Calculated properties

According to PBEsol, BaSi2 (P6/mmm, #191) (under biaxial strain of -2% in the (11-20) plane) (remark: without LO-TO splitting) has a highest-frequency Γ mode without LO–TO splitting of 443 1/cm. Measurements on BaSi2 (orthorhombic, Pnma) find a highest zone-centre phonon of 486 cm⁻¹ (film, Raman microscopy).
At the PBEsol level, Pd2Zn3 (P-3m1) (remark: without LO-TO splitting) shows a highest-frequency Γ mode without LO–TO splitting of 225 1/cm.
At the r²SCAN level, hexagonal Pd2Ge (P-62m) (-1% biaxial strain in the (0001) plane) (remark: without LO-TO splitting) shows a highest-frequency Γ mode without LO–TO splitting of 243 1/cm.
According to PBEsol, Co2AgCu3 (P4/mmm, #123) (remark: without LO-TO splitting) has a highest-frequency Γ mode without LO–TO splitting of 269 1/cm.
At the r²SCAN+D3(BJ) level, C28H22O2S4 (P21/c, #14) (2 GPa) (remark: without LO-TO splitting) shows a highest-frequency Γ mode without LO–TO splitting of 3256 1/cm.
At the r²SCAN level, CaTaO2N (P21/c, #14) (remark: has imaginary modes; without LO-TO splitting) shows a highest-frequency Γ mode without LO–TO splitting of 928 1/cm.
At the HSE06 level, CuV2O6 (P-1, #2) (under uniaxial strain of +1% in the [001] direction) (remark: without LO-TO splitting) shows a highest-frequency Γ mode without LO–TO splitting of 1042 1/cm.
At the SevenNet-l3i5 (machine-learned potential) level, CdFe2SiP (I4mm, #107) (remark: without LO-TO splitting) shows a highest-frequency Γ mode without LO–TO splitting of 439 1/cm.
According to r²SCANh, LiTi2O4 spinel (remark: without LO-TO splitting) has a highest-frequency Γ mode without LO–TO splitting of 649 1/cm. Experiment gives LiTi2O4 (Fd-3m) a highest zone-centre phonon of 625 cm⁻¹ (at 294 K, by Raman scattering, on a single-crystalline film).
According to PET-OMat-S (machine-learned potential), Ge5SSe2Te2 (R3m, #160) (biaxially strained by +2% in the (0001) plane, cell otherwise fixed) (remark: without LO-TO splitting) has a highest-frequency Γ mode without LO–TO splitting of 225 1/cm.
According to r²SCAN+U, NaVO2 (C2/m, #12) (remark: without LO-TO splitting) has a highest-frequency Γ mode without LO–TO splitting of 570 1/cm.
According to LDA, InAl2Sb3 (Imm2, #44) ([010], [100] shear strain component = +0.75%) (remark: without LO-TO splitting) has a highest-frequency Γ mode without LO–TO splitting of 316 1/cm.
At the MEAM (force field) level, FeCoNi3 (R3m, #160) (remark: without LO-TO splitting) shows a highest-frequency Γ mode without LO–TO splitting of 291 1/cm.
According to LDA, K2HgPbO4 (P2/m, #10) (remark: without LO-TO splitting) has a highest-frequency Γ mode without LO–TO splitting of 461 1/cm.
According to r²SCAN, Zn2Ge2P3Sb (C2) (-3.6% uniaxial strain along [010], other dimensions held) (remark: without LO-TO splitting) has a highest-frequency Γ mode without LO–TO splitting of 388 1/cm.
At the r²SCAN+U level, BaVWO6 (C2, #5) (remark: has imaginary modes; without LO-TO splitting) shows a highest-frequency Γ mode without LO–TO splitting of 805 1/cm.
At the PBEsol level, Hf4Mn2Fe3Co3 (C2/m, #12) (remark: without LO-TO splitting) shows a highest-frequency Γ mode without LO–TO splitting of 336 1/cm.
According to PBEsol, Ta2Li (P21/m, #11) (15 GPa) (remark: without LO-TO splitting) has a highest-frequency Γ mode without LO–TO splitting of 526 1/cm.
According to r²SCAN, Mg3ZnO4 (Cm, #8) (remark: without LO-TO splitting) has a highest-frequency Γ mode without LO–TO splitting of 555 1/cm.
According to PBEsol, Ti2Pd2In (P4/mbm, #127) (remark: without LO-TO splitting) has a highest-frequency Γ mode without LO–TO splitting of 272 1/cm.
At the PBEsol level, MgZnSn (F-43m, #216) (remark: without LO-TO splitting) shows a highest-frequency Γ mode without LO–TO splitting of 200 1/cm.
At the MACE-MPA-0 (machine-learned potential) level, Ru2Co2Ni5 (C2/m, #12) (remark: without LO-TO splitting) shows a highest-frequency Γ mode without LO–TO splitting of 230 1/cm.
At the r²SCAN level, CaIrO3 (P6322, #182) (remark: has imaginary modes; without LO-TO splitting) shows a highest-frequency Γ mode without LO–TO splitting of 653 1/cm. Experiment gives CaIrO3 (Cmcm) a highest zone-centre phonon of 712 cm⁻¹ (powder, Raman spectroscopy).
At the r²SCAN level, C15 NbCo2 (Fd-3m, #227) (biaxially strained by +3% in the (001) plane, cell otherwise fixed) (remark: without LO-TO splitting) shows a highest-frequency Γ mode without LO–TO splitting of 313 1/cm.
At the SevenNet-l3i5 (machine-learned potential) level, La4ScSbSe2 (P2/m, #10) (remark: doubtful: it relaxed to a cell whose proportions differ from the given one's by over 8%; without LO-TO splitting) shows a highest-frequency Γ mode without LO–TO splitting of 171 1/cm.
According to rVV10, NbTe2Br2 (P-1, #2) (under biaxial strain of +1.5% in the (001) plane) (remark: without LO-TO splitting) has a highest-frequency Γ mode without LO–TO splitting of 246 1/cm.
According to PET-OMat, harmonic, on a structure that the potential relaxed and DFT didn't, V2AlC MAX phase (remark: without LO-TO splitting) has a highest-frequency Γ mode without LO–TO splitting of 683 1/cm.
At the MACE-MPA-0 (machine-learned potential) level, Co2HfSi2 (I4/mmm, #139) ([100], [001] shear strain component = +2.4%) (remark: without LO-TO splitting) shows a highest-frequency Γ mode without LO–TO splitting of 484 1/cm.
According to PET-OMat-S (machine-learned potential), InGa2SbAs2 (Cm, #8) (remark: without LO-TO splitting) has a highest-frequency Γ mode without LO–TO splitting of 241 1/cm.
According to rVV10, C5H3ClN2O2 (P1, #1) (4 GPa) (remark: without LO-TO splitting) has a highest-frequency Γ mode without LO–TO splitting of 3174 1/cm.
According to PET-OMAD-S (machine-learned potential), P4Te3 (R-3m, #166) (remark: without LO-TO splitting) has a highest-frequency Γ mode without LO–TO splitting of 307 1/cm.
According to HSE06, InSnSb (P3m1, #156) (under uniaxial strain of -1.5% in the [0001] direction) (remark: without LO-TO splitting) has a highest-frequency Γ mode without LO–TO splitting of 128 1/cm.